DFT results

We ran r2SCAN+rVV10 on RbLaS₂(10-14) [R-3m] covered by LiB₃O₅(100) [Pna2₁] and found that its separation work is 0.35 J/m^2, its minimum interfacial distance is 2.01 Å and its interface dipole potential is 0.67 eV.
We ran r2SCAN on Ta₂WMoCo₈ (space group P3m1, #156) and found that its D(E) averaged from about 0.4 eV below to about 0.4 eV above E_F is 1.125 states/eV per atom, its spin polarisation of the electronic states near the Fermi level is -26.19 % and its largest local magnetic moment (spin contribution) is 1.824 μB.
When GeSn₄C (space group Cm, #8) is calculated with r2SCAN, the lowest ω_opt(Γ) (< 0 if imaginary) is 39.70 cm^-1.
When AgCu₂TaSe₄ (space group P-42m, #111) is calculated with r2SCAN+rVV10 and r2SCAN, the electron Fröhlich parameter α_e is 0.192, the electron polaron binding energy is 4.8 meV, the electron polaron mass is 1.1 m0, the hole Fröhlich parameter α_h is 0.163, the hole polaron stabilization energy is 4.1 meV and the hole effective mass including the polaron correction is 0.76 m0.
We ran LDA on a neutral vacancy on the Sb sublattice (next to 2 Se and 4 Te) in a sheet of Sb₂SeTe₂ (20-atom simulation cell, with respect to the elemental phases) (remark: doubtful: it includes the strain energy of another functional's geometry) and found that its ΔE_f is 2.0 eV.
When BaCaAu₄ (space group P6/mmm, #191) is calculated with r2SCAN, the Ba 5p orbital occupancy per atom is 6.0, the occupied Ba 5p band centre relative to E_F is -14.02 eV, the Au 5d orbital occupancy per atom is 9.8 and the occupied Au 5d band centre relative to E_F is -4.44 eV.
When Ca₄MgIn₃ (space group R-3m, #166) is calculated with r2SCAN, the Re(ε) at 633 nm is -3.7 and the imaginary part of the dielectric function at 633 nm is 13.
We ran r2SCAN+rVV10 on TiV₂Te₆ (space group P-1, #2) and found that its D(E_F) with spin-orbit interaction is 0.35 per eV per atom.
When Ba₄BiBr₃ (space group Cmmm, #65) is calculated with r2SCAN+rVV10, the unscreened Drude plasma frequency ħω_p is 3.10 eV, the lowest principal unscreened plasma frequency is 2.79 eV, the lowest plasmon frequency is 1.53 eV, the transparency window width above the plasmon energy is 0.15 eV, the α_s (opaque sample) is 64 % and the visible light transmittance of a 10 nm film is 73 %.
When a neutral Zn-on-Ag antisite (11-fold site) in MgAg₅Zn (space group P4/mmm, #123) (28-site supercell) is calculated with r2SCAN, the D(E) averaged from about 0.4 eV below to about 0.4 eV above E_F is 0.292 states/eV per atom.
We ran HSE06 on BeScAlTiO₆ (space group P2₁/c, #14) and found that its calculated E_g^dir is 4.47 eV.
We ran r2SCAN on YSc2N (space group R-3m) and found that its atomic volume is 20 Å3/atom.
When p-type carriers in wurtzite-derived Zn₃WN₄ is calculated with r2SCAN + SOC, the Seebeck coefficient at 600 K and a carrier concentration of 1e+18 cm⁻³ is 668 uV/K, the Seebeck coefficient at 600 K and a carrier concentration of 1e+19 cm⁻³ is 470 uV/K, the Seebeck coefficient at 600 K and a carrier concentration of 1e+20 cm⁻³ is 281 uV/K and the Seebeck coefficient at 600 K and a carrier concentration of 1e+21 cm⁻³ is 134 uV/K.
We ran r2SCAN on SrMgAg (space group P-62m, #189) and found that its imaginary part of the interband dielectric function at 3 eV is 3.5 and its imaginary part of the interband dielectric function at 5 eV is 1.9.
We ran r2SCAN on beta-Na₂S₂ and found that its one-dimensional rms displacement of Na atoms at 298 K is 0.143 Å and its one-dimensional rms displacement of S atoms at 298 K is 0.126 Å.
We ran r2SCAN on BaCu₂P₂ (space group I4/mmm, #139) and found that its average Bader charge of Ba is 1.25 e, its average Bader charge of Cu is 0.21 e and its average Bader charge of P is -0.84 e.
When Al5S6 (space group C2/m) is calculated with PET-OMat-S (machine-learned potential) (remark: without LO-TO splitting), the highest-frequency Γ mode without LO–TO splitting is 387 cm^-1.
When KGdBeF₆ (space group P2₁/m, #11) is calculated with r2SCAN, the J_s is 0.67 T.
We ran r2SCAN on PdPt₂Cu₆ (space group R-3m, #166) and found that its V_zz at the Pd nucleus is -5.27 ×10²¹ V/m², its quadrupole asymmetry parameter for palladium is 0.00, its modulus of the palladium nuclear quadrupole coupling e²Qq/h is 84.1 MHz, its position of the highest-frequency peak in the palladium NQR spectrum is 25.2 MHz, its V_zz at the Cu nucleus is 2.42 ×10²¹ V/m² and its quadrupole asymmetry parameter for copper is 0.09.
We ran r2SCAN+rVV10 on As₃Se₄ (space group C2/m, #12) (remark: elastically unstable) and found that its single-crystal elastic constant C11 is 114 GPa, its single-crystal elastic constant C12 is 31.8 GPa, its single-crystal elastic constant C13 is 18.4 GPa, its single-crystal elastic constant C22 is 80.7 GPa, its single-crystal elastic constant C23 is 20.5 GPa and its single-crystal elastic constant C33 is 38.0 GPa.
We ran PBEsol on CoPt3 (space group C2/m) and found that its atomic volume is 14 Å3/atom. As measured, CoPt3 (Pm-3m) has a volume of 14.06 Å³/atom (diffraction).
We ran r2SCAN+rVV10 on Cd₂TcI₈ (space group C2/m, #12) and found that its atomic volume is 39 Å3/atom.
We ran PET-OMat-S (machine-learned potential) on WCo₃Al₂ (space group P4/mmm, #123) ((001) biaxial strain, ε_∥ = +1.5%, ε_⊥ = 0) and found that its lowest ω_opt(Γ) (< 0 if imaginary) is 117.5 cm^-1.
We ran r2SCAN on SrCuScS₃ (space group P2₁/m, #11) and found that its rate of change of the band gap with pressure is -15.0 meV/GPa, its calculated volumetric deformation potential of the energy gap is 0.96 eV, its calculated volume deformation potential of the minimum direct band gap is 0.35 eV and its incompressibility K is 64.1 GPa.